Computed values

[DFT-r2SCAN] Mg2Pt3Cu in Cmmm: ρλ along the worst axis = 13.0 ×10⁻¹⁶ Ω m²
[DFT-r2SCAN] orthorhombic kappa-Ga2O3 (remark: without LO-TO splitting): ω_max(Γ) = 776 cm^-1 [experiment: Ga2O3 (orthorhombic kappa (epsilon), Pna21): highest zone-centre phonon = 782.3 cm⁻¹ (film, 293 K, polarized micro-Raman)]
[r2SCAN+rVV10 with HSE06 band edges] Fd-3m Ca2Nb2O7(110) on R-3c LaAlO3(11-20): hole barrier from the film into the substrate = 0.884 eV, electron barrier from the substrate into the film = -1.43 eV
[DFT-r2SCAN] Zr4CoBi2 in I4/mcm: G = 50.7 GPa, Young's modulus = 127 GPa, Poisson coefficient = 0.25, D_calc = 8.64 g/cm^3, bulk modulus under hydrostatic loading = 84.8 GPa, universal elastic anisotropy (A_U) = 0.08
[r2SCAN with spin–orbit coupling] BaAg2SiSe2S2 in C2: thermoelectric power of the undoped crystal at 600 K with density-of-states scattering = -516 uV/K, thermoelectric power of the undoped crystal at 900 K with density-of-states scattering = -315 uV/K
[r2SCAN+rVV10] film of BaF2(111) (Fm-3m) on Au(111) (Fm-3m) (remark: this method missed its lab check): bulk static dielectric constant of the film material along the film normal = 7.33, bulk high-frequency dielectric constant of the film material along the film normal = 2.30
[r2SCAN+U] double perovskite Sr2NiUO6: zz component of the Sr electric-field-gradient tensor in its principal axis system = -4.31 ×10²¹ V/m², strontium electric field gradient (EFG) asymmetry parameter = 0.60, absolute value of eQV_zz/h at the strontium nucleus = 31.8 MHz, highest NQR transition frequency for Sr = 5.14 MHz, zz component of the Ni electric-field-gradient tensor in its principal axis system = -0.154 ×10²¹ V/m², nickel electric field gradient (EFG) asymmetry parameter = 0.96
[r2SCAN+rVV10] Pm-3m Cu3Au(100) on P4/nmm LaSF(101), fit 3: shortest interfacial contact distance = 2.22 Å, potential step due to the interface dipole = 0.354 eV
[DFT-r2SCAN] V15AgC8 in Cm, dilute Ag solute: solution energy E_sol of the solute = 3.53 eV, dopant solution enthalpy ΔH_sol at the solid solubility limit = 3.53 eV, dopant relaxation volume = 4.5 Å^3, E_b (solute–vacancy) = 1.67 eV
[r2SCAN+rVV10 with HSE06 band edges] BaMg2Sb2 in P-3m1, point defect Ba_i, at the defect's most favorable μ limit (remark: further charges may be stable): ΔE_f(q = +2) with the Fermi energy at the VBM = 0.27 eV, ΔE_f(q = +1) with the Fermi energy at the VBM = 1.54 eV, ΔE_f(q = 0) with the Fermi energy at the VBM = 2.88 eV
[r2SCAN+rVV10] Ba2Bi3 in Pnna: ⟨V_Bader⟩(Ba) = 30.0 Å^3, ⟨V_Bader⟩(Bi) = 45.3 Å^3
[DFT-r2SCAN] (100)-oriented Sr(SCN)2 surface in C2/c, S termination above C: surface energy = 0.2 J m-2
[r2SCAN+rVV10] BeTe in R-3m: E above hull = 127 meV/atom, cohesive energy = 3.53 eV atom⁻¹, D_calc = 4.45 g/cm^3, energy of formation including the spin-orbit interaction = -0.323 eV atom⁻¹ [experiment: BeTe (F-43m): cohesive energy = 661 kJ/mol (heats of formation); BeTe (zincblende, F-43m): density = 5.09 g/cm³ (calculated (X-ray) density)]
[r2SCAN with spin–orbit coupling] Sr5Bi2OS in P4/mmm (remark: The undoped crystal's own electrons and holes change the coefficient by 10 μV/K or more up to 10¹⁸ per cm³ at 900 K, and the second set's often at heavier doping and lower temperature too. Those values hang on the gap, and on giving electrons and holes the same relaxation time. r2SCAN usually makes a gap too narrow): a-axis electrical conductivity per relaxation time σ/τ of the undoped material at 600 K = 0.0041 ×10¹⁸ per Ω m s, a-axis electrical conductivity per relaxation time σ/τ of the undoped material at 900 K = 0.074 ×10¹⁸ per Ω m s, intrinsic σ/τ along c at 600 K = 0.00060 ×10¹⁸ per Ω m s, intrinsic σ/τ along c at 900 K = 0.013 ×10¹⁸ per Ω m s
[DFT-r2SCAN] AcAlSeO6 in P312: theoretical smallest valence-to-conduction band separation at the same k-point = 3.58 eV, theoretical electronic band gap E_g with SOC included = 3.28 eV
[DFT-HSE06] β-Si3N4 in P63/m, C on Si's site next to a vacancy of Si (remark: C_Si–v_Si(+1) can rearrange into a lower defect; the host may rearrange around C_Si–v_Si(+1); C_Si–v_Si can rearrange into a lower defect; v_Si can rearrange into a lower defect): binding energy (C_Si^• + V_Si^× → (C_Si–V_Si)^•, energy cost of separating the pair) = 2.77 eV
[DFT-r2SCAN] La2Rh5Ge4 in Fmmm: N_5d(E_F) of La in states/(eV·La atom) = 0.62, N_4f(E_F) of La in states/(eV·La atom) = 0.092, N_4d(E_F) of Rh in states/(eV·Rh atom) = 0.37, N_4s(E_F) of Ge in states/(eV·Ge atom) = 0.036, N_4p(E_F) of Ge in states/(eV·Ge atom) = 0.36
[PBEsol+SOC] MnZn3O4 in P-43m: total magnetic moment per atom = 0.6 Bohr magnetons per atom
[DFT-r2SCAN] TlO(OH) in Pmn21: total magnetic moment per atom = 0.0 Bohr magnetons per atom
[DFT-r2SCAN] YSc2Ag in P4mm: ⟨V_Bader⟩(Y) = 22.9 Å^3, ⟨V_Bader⟩(Sc) = 20.7 Å^3, ⟨V_Bader⟩(Ag) = 31.0 Å^3
[r2SCAN with HSE06 band edges] Ag2CdSiSe2S2 in C2, point defect Eu_Cd, at the defect's most favorable μ limit (remark: further charges may be stable): formation energy (E_F = E_g/2) = 0.81 eV
[r2SCAN with HSE06 band edges] chalcopyrite AgAlS2, point defect S_Al, at the defect's most favorable μ limit: ΔE_f(q = 0) with the Fermi energy at the VBM = 2.45 eV, ΔE_f(q = -1) with the Fermi energy at the VBM = 3.88 eV, ΔE_f(q = -2) with the Fermi energy at the VBM = 6.30 eV, ΔE_f(q = -3) with the Fermi energy at the VBM = 8.93 eV
[DFT-PBEsol] BeHgZn3S3Te2 in Cm: electron band mass = 0.12 m_0
[DFT-r2SCAN] CaYAg3 in Cmcm: real part ε_1 of the complex permittivity for 633 nm light = -11, dielectric loss factor ε″ at 633 nm wavelength = 8.4
[HSE06+D3(BJ)] BiAsSe in C2/m, P = 1 GPa: lowest q = 0 optical phonon frequency ν_opt (minus sign if imaginary) = -67.70 cm^-1
[DFT-r2SCAN] LaAgSi in Immm: ρλ along the worst axis = 74.6 ×10⁻¹⁶ Ω m²
[DFT-r2SCAN] Ag7Zr6F31 in R-3: G = 27.8 GPa, Young's modulus = 75.7 GPa, Poisson coefficient = 0.36, D_calc = 5.73 g/cm^3, bulk modulus under hydrostatic loading = 88.0 GPa, universal elastic anisotropy (A_U) = 0.16
[DFT-r2SCAN] chalcopyrite AgGaSe2 in I-42d, (102) surface, ending in Se over Ag2Ga2Se2: mean tensile surface stress (τ_11 + τ_22)/2 = 0.3 N/m
[r2SCAN+rVV10] Li2Sn(OH)6·2H2O in P21/c: hole effective mass at 5 degrees from the crystallographic c direction = 6.7 m_0, m_h at 5° to the (100) plane normal = 28 m_0, m_h* (∥ b) = 30 m_0
[r2SCAN+rVV10 with HSE06 band edges] CuHg2AlSe4 in I-4, point defect Li_Hg, 2c site at fractional coordinates (0, 0.5, 0.25), growth optimized for forming this defect: ΔE_f(q = 0) with the Fermi energy at the VBM = 0.69 eV, ΔE_f(q = -1) with the Fermi energy at the VBM = 0.71 eV
[DFT-r2SCAN] MgCdGe2As4 in P1: unit-cell edge length a = 7.009 Å, b-axis length = 7.017 Å, cell parameter along the c axis = 13.35 Å, D_calc = 4.840 g/cm^3, average nearest-neighbor distance ⟨d_NN⟩ = 2.488 Å
[r2SCAN+rVV10] C8H16Au2N8Ni in C2/m: formation energy from the elements = -0.1 eV atom⁻¹